formula & symmetry & system & experimental value & theory & remark & result \\
\hline
SnCd$_{2}$SiAs$_{4}$ & I$\bar{4}$ & Ge substitutional on As (Ge$_\text{As}$) & - & the study of a defect (r2SCAN+rVV10, against HSE06's band edges) & - & E$_{form}$ (mid-gap Fermi level, growth conditions favoring the defect) 0.91 eV \\
zircon-type VCeO$_{4}$ & - & - & - & r2SCAN+U & - & modulus of the oxygen nuclear quadrupole coupling e²Qq/h 1.22 MHz; highest pure quadrupole resonance frequency of oxygen 0.348 MHz \\
Ca4HfO6 & R-3c & - & - & r²SCAN & - & computed band gap E$_{g}$ 4.32 eV \\
Ga$_{2}$CuCo$_{3}$Ti$_{2}$ & Pn$\bar{3}$m & - & - & GGA-PBEsol & - & elastic shear modulus 77 GPa; elastic modulus (E) 204 GPa \\
AlBaBO$_{3}$F$_{2}$ & P6$_{3}$/m & - & AlBaBO3F2 (P-62c): optical gap = 7.52 eV (UV absorption edge) & HSE & - & computed max. energy gap near E$_{F}$ 8.302 eV; computed occupied-unoccupied gap 8.302 eV \\
PdLi & P$\bar{6}$m2 & - & - & r²SCAN & - & Li root mean square displacement (1D RMSD) at 298 K 0.125 angstrom; Pd root mean square displacement (1D RMSD) at 298 K 0.087 angstrom \\
Zn$_{2}$Mg$_{2}$CsP$_{3}$ & Pmmm & - & - & r²SCAN & - & ΔE$_{hull}$ 0.0 meV/atom; energy of cohesion 2.79 eV per atom; mass per unit volume 3.62 g/cc \\
Au$_{5}$Ag$_{2}$Pt$_{2}$ & P$\bar{1}$ & - & - & r²SCAN & - & C$_{45}$ 2.6 GPa; C$_{46}$ 10.9 GPa; C$_{56}$ 0.2 GPa \\
ZnCu$_{15}$ & P4/mmm & - & - & r²SCAN & - & enthalpy of formation -0.02 eV per atom \\
a-B$_{2}$Sr$_{2}$O$_{5}$ gate dielectric on GaN & - & - & - & r2SCAN with hybrid band edges & a learned potential made the glass; this method failed a lab check: barrier for electrons & conduction band offset (B$_{2}$Sr$_{2}$O$_{5}$ minus GaN) 2.398 eV \\
AlGaCdS$_{4}$ & I$\bar{4}$ & - & - & HSE & - & computed band gap E$_{g}$ 3.54 eV \\
V$_{2}$HfC$_{2}$ & Immm & - & - & HSE & doubtful: it includes the strain energy of another functional's geometry & enthalpy of formation -0.81 eV per atom \\